r2SCAN meta-GGA predicts that Bi2Mg4O9 in No. 165 has a high-frequency relative permittivity of 4.35, a vibrational part of the static dielectric constant of 6.77, a refractive index n of 2.09, a birefringence Δn of 0.042, a below-gap reflectance of 0.124 and an electronic part of the polarisability (αel) of 21.7 Å³ per formula unit. HSE06 hybrid DFT predicts that Tl2CrO4 in No. 12 has a high-frequency relative permittivity of 4.35, a refractive index n of 2.09, a birefringence Δn of 0.115, a below-gap reflectance of 0.124 and an electronic part of the polarisability (αel) of 15.7 Å³ per formula unit. As measured, Al2SiO5 (P-1) has a refractive index of 1.722 (kyanite, triclinic, at 589 nm, single value for biaxial crystal) and a size of the birefringence of 0.0165 (kyanite, single crystal, average value for the natural mineral). HSE06 hybrid DFT gives kyanite (Al2SiO5) a high-frequency relative permittivity of 2.89, a refractive index n of 1.70, a birefringence Δn of 0.015, a below-gap reflectance of 0.067 and an electronic part of the polarisability (αel) of 6.78 Å³ per formula unit. HSE06 hybrid DFT gives Na2UO2(BO3) in No. 63 a high-frequency relative permittivity of 2.99, a refractive index n of 1.73, a birefringence Δn of 0.016, a below-gap reflectance of 0.071 and an electronic part of the polarisability (αel) of 10.9 Å³ per formula unit. HSE06 hybrid DFT predicts that Bi3ScS6 in No. 148 has a high-frequency relative permittivity of 8.96, a refractive index n of 2.99, a birefringence Δn of 0.174, a below-gap reflectance of 0.249 and an electronic part of the polarisability (αel) of 45.2 Å³ per formula unit. Experiment gives YAlO3 (Pnma) a size of the birefringence of 0.017 (single crystal, at 589 nm). Experiment gives YAlO3 (orthorhombic distorted perovskite (Pbnm), Pnma) an electronic permittivity of 3.625 (single crystal, along b, 300 K, spectroscopic ellipsometry). Experiment gives YAlO3 (orthorhombic, Pnma) a refractive index of 1.938 (single crystal, at 589 nm, birefringent). r2SCAN meta-GGA gives YAlO3 in No. 167 a high-frequency relative permittivity of 3.95, a vibrational part of the static dielectric constant of 38.9, a refractive index n of 1.99, a birefringence Δn of 0.046, a below-gap reflectance of 0.109 and an electronic part of the polarisability (αel) of 5.97 Å³ per formula unit. HSE06 hybrid DFT predicts that MgCdSeS in No. 160 has a high-frequency relative permittivity of 4.78, a refractive index n of 2.19, a birefringence Δn of 0.024, a below-gap reflectance of 0.139 and an electronic part of the polarisability (αel) of 13.5 Å³ per formula unit. r²SCANh gives AlVO4 in No. 12 a high-frequency relative permittivity of 4.40, a lowest zone-centre optical mode frequency of 141 cm-1, a highest zone-centre phonon wavenumber with the longitudinal-optical (LO) correction of 1107 cm-1, a static birefringence of 2.15 and an ω_min of the polar optical modes of 215 cm-1.